| compound | space group | case | theory | result | experiment |
|---|---|---|---|---|---|
| cubic MgRuPtGa intermetallic | F4̄3m | - | r2SCAN | formation energy relative to the convex hull 71 meV per atom; cohesive energy 4.68 eV atom⁻¹; total DOS at the Fermi energy 0.30 per eV per atom; γ_bare 2.80 mJ/(mol K²); density 11.38 g/cm³; formation energy per atom including spin-orbit coupling -0.534 eV atom⁻¹ | - |
| PtNi2Pb | I-4m2 | - | PBEsol+DMFT | linear specific heat coefficient γ 11.548 mJ/(mol K²) | - |
| tetragonal Ba₂SrCaNi intermetallic | P4/mmm | - | r2SCAN | formation energy relative to the convex hull 101 meV per atom; cohesive energy 2.48 eV atom⁻¹; total DOS at the Fermi energy 0.64 per eV per atom; γ_bare 7.60 mJ/(mol K²); density 3.43 g/cm³ | - |
| Sc4PdNi2Cu | R-3m | +4.5% shear strain between [0001] and [1-100] | PBEsol+DMFT | linear specific heat coefficient γ 13.320 mJ/(mol K²) | - |
| tetragonal yttrium nickel phosphide (YNi₂P₂) | P4/nmm | - | PBEsol+DMFT | linear specific heat coefficient γ 4.565 mJ/(mol K²) | - |
| orthorhombic perovskite CaO₃V | - | at p = 4 GPa | PBEsol+DMFT | linear specific heat coefficient γ 9.215 mJ/(mol K²) | CaO3V (Pnma): Sommerfeld coefficient = 9.25 mJ/(mol K²) (below 20 K, by heat-pulse calorimetry, on a polycrystal) |
| orthorhombic lanthanum scandium hafnium oxide (LaScHfO₅) | Fdd2 | - | PET-MAD, harmonic, on a structure that the potential relaxed and DFT didn't | edge ratio ν_high/ν_low of the lowest-lying vibrational band gap predicted by an ML potential (1 for a gapless spectrum) 1.03; zero-point vibrational energy (ZPVE) from a machine-learning interatomic potential 61.0 meV per atom; vibrational entropy at 298 K by a learned potential 163.2 J/(mol K) | - |
| tetragonal V₂ZrCo₃ intermetallic | P4/mmm | - | PBEsol+DMFT | linear specific heat coefficient γ 40.302 mJ/(mol K²) | - |